DFT results

DFT (PBEsol) run on monoclinic Rb₄CuAu₃O₈ [Cm, No. 8], at 1 GPa (remark: doubtful: two programs disagree under PBEsol) finished: calculated min. direct gap = 0.649 eV
DFT (r2SCAN) run on monoclinic Y₂RuGa₂ [C2/m, No. 12] finished: shear modulus μ = 29.3 GPa, tensile modulus = 79.0 GPa, transverse contraction ratio = 0.35, D_calc = 6.60 g/cc, hydrostatic bulk modulus = 83.7 GPa, universal elastic anisotropy (A_U) = 4.6
DFT (r2SCAN) run on tetragonal HfSi₂O₆ [P4₂/mnm, No. 136] finished: compression modulus = 270 GPa
DFT (r2SCAN) run on monoclinic yttrium oxyfluoride (YOF) [P2₁/c, No. 14] finished: calculated lowest direct bandgap = 5.74 eV [measured: YOF (R-3m): band gap 7.2 eV (powder)]
DFT (r2SCAN) run on hexagonal TmAgSn [P6₃mc, No. 186] finished: CIE 1976 lightness = 80, a* coordinate in CIELAB color space = -1, CIELAB b* (+ yellow, − blue) = 8, chroma C* = 8
DFT (PBEsol) run on D019 MoIr₃, Mn_Ir, site fraction 1/18 finished: energy of substitution = 0.01 eV
DFT (r2SCAN) run on Ca3Ti2O7 [Cmcm] finished: average Bader charge of Ca = 1.60 e, average Bader charge of Ti = 2.33 e, average Bader charge of O = -1.35 e
DFT (r2SCAN) run on hexagonal Hf₄SiN₃ [P6₃/mmc, No. 194], Heᵢ finished: volume change on inserting one He atom = 6.7 Å^3, Δμ_tot of the cell upon incorporation of a single He atom = 0.00 μB
r²SCAN+U run on triclinic NiSeO₂ [P1, No. 1], at T = 300 K finished: lattice thermal conductivity (k_L) = 3.4 W m⁻¹ K⁻¹, κ_L (isotopically pure) = 3.4 W m⁻¹ K⁻¹, lattice thermal conductivity κ_L for 100 nm grains = 2.4 W m⁻¹ K⁻¹, lattice thermal diffusivity = 1.4 mm²/s, isochoric heat capacity per unit volume = 2.34 MJ/(m³ K), heat-capacity-weighted anharmonic phonon linewidth as a percentage of frequency = 3.0
r²SCAN+rVV10 run on tetragonal tungsten oxytetrabromide (WOBr₄) [I4, No. 79], at T = 300 K finished: frequency ω at which the normalized cumulative κ_L reaches 50% = 48 cm⁻¹, frequency ω at which the normalized cumulative κ_L reaches 90% = 778 cm⁻¹
DFT (r2SCAN) run on tetragonal Pd₃Cu₂Ag [P4/mmm, No. 123] finished: highest phonon energy ħω_max = 30 meV
DFT (r2SCAN) run on hexagonal ScIrSn [P6₃/mmc, No. 194] finished: cell volume per atom = 18.5 Å^3/atom
DFT (r2SCAN) run on Gd2AlGe2 [C2/c] finished: CIE 1976 lightness = 75, a* coordinate in CIELAB color space = 0.00, CIELAB b* (+ yellow, − blue) = -2, chroma C* = 2
r²SCAN+rVV10 run on AuClF [P-1] finished: cell volume per atom = 18.6 Å^3/atom
r²SCAN+U run on Ba8Mn8O23 [Cm] finished: net spin moment = 0.00 μ_B/atom
hybrid DFT (HSE06) run on Cs3BaPb2Cl9 [P-3m1] finished: calculated band gap = 4.17 eV
DFT (r2SCAN) run on orthorhombic Hf₃O₃N₂ [Cmcm, No. 63] finished: electron Fröhlich parameter α_e = 2.50, polaron binding energy for electrons = 210 meV, m*_pol (electron) = 2.4 m_0, Fröhlich electron-phonon coupling parameter for holes = 2.01, binding energy E_pol of a hole polaron = 172 meV
MGGAC run on rhombohedral Pb₅SSe₂Te₂ [R3m, No. 160] finished: calculated min. direct gap = 0.927 eV
a fit to the RPA's screening (on r²SCAN's bands) run on tetragonal Al₂SbAs [P4̄m2, No. 115] finished: reciprocal screening length = 1.15 Å⁻¹
DFT (r2SCAN) run on tetragonal Hf₃TaIn₈ [I4/mmm, No. 139] finished: mean density of states in a window of roughly ±0.4 eV centred on E_F = 0.543 states/eV per atom, highest phonon frequency at q = 0 for the cell used in the calculation = 164.2 cm⁻¹, energy of mixing ΔE_mix (reference states: HfIn₂ and TaIn₂, both in space group P4/mmm) = 1.205 meV atom⁻¹
DFT (r2SCAN) run on HfNb2 [I4/mmm] finished: optical absorption per unit volume of a small spherical particle in water between 400 and 700 nm = 15 μm²/μm³, optical absorption per unit volume of a small spherical particle in water between 700 and 1350 nm = 4.3 μm²/μm³
revPBE0 run on monoclinic LiLa₂TaO₆ [P2₁/c, No. 14] finished: compression modulus = 99 GPa
hybrid DFT (HSE06) run on 3R-silver gallium oxide, V_O (remark: further charges may be stable) finished: zero-phonon line for electron capture in charge state +2 = 1.08 eV, relaxation energy for electron capture in charge state +2 = 0.37 eV, mean phonon energy E_ph for capture of an electron by the +2 charge state = 46 meV, lower bound on the HR factor for electron capture at charge +2 = 7.9, classical ΔE_b for nonradiative electron capture at charge +2 = 0.35 eV, vertical emission energy for radiative electron capture by the +2 state = 0.71 eV
DFT (r2SCAN) run on Ni2PtGa [P4/mmm], (212) surface finished: γ_surf = 1.86 J/m²